## TiPd₂ in I4/mmm
r2SCAN+SOC results
volume: 15.2 Å³ per atom

## Tl₂AgBiCl₆ in P2₁/c
r2SCAN+rVV10 results
volume: 28.1 Å³ per atom

## Na2Hf3O6(O2) in P21/m
r2SCAN0 results
volume: 15.8 Å³ per atom

## Li4Ba2Fe2Al2As5P in Pmm2
r2SCAN meta-GGA results
volume: 20.1 Å³ per atom

## LaRhPdP₂ in P4/nmm
r2SCAN meta-GGA results
volume: 17.5 Å³ per atom

## MoGeO₂ in R3̄m, -2% strain applied along the [112̄0] axis
r2SCAN meta-GGA results
volume: 11.6 Å³ per atom

## Cr₂MnRh₆ in C2/m
r2SCAN meta-GGA results
volume: 13.6 Å³ per atom

## maricite sodium iron(II) phosphate
r2SCAN+U results
volume: 11.1 Å³ per atom
experiment: volume = 11.43 Å³/atom (296 K, diffraction)

## V3Pd2Pt3 in Immm
r2SCAN meta-GGA results
volume: 14.6 Å³ per atom

## cubic scandium(III) nitride, +0.75% equibiaxial strain in (110)
HSE12 results
volume: 11.5 Å³ per atom
experiment: unstrained ScN (Fm-3m): volume = 11.39 Å³/atom (diffraction)

## SrLaPd₂Sb₂ in P3̄m1
GGA-PBEsol results
volume: 25.6 Å³ per atom

## Mg₂Ta₂O₅ in P1̄, non-spin-polarized
r2SCAN meta-GGA results
volume: 11.3 Å³ per atom

## wurtzite GeSi in P63mc
r2SCAN+rVV10 results
volume: 21.1 Å³ per atom

## dilithium polonide in Fm3̄m
r2SCAN+rVV10 results
volume: 24.8 Å³ per atom

## BaCa₂SbAs in P4mm
r2SCAN+rVV10 results
volume: 39.4 Å³ per atom

## LaYMgO₄ in P4/nmm
r2SCAN meta-GGA results
volume: 13.1 Å³ per atom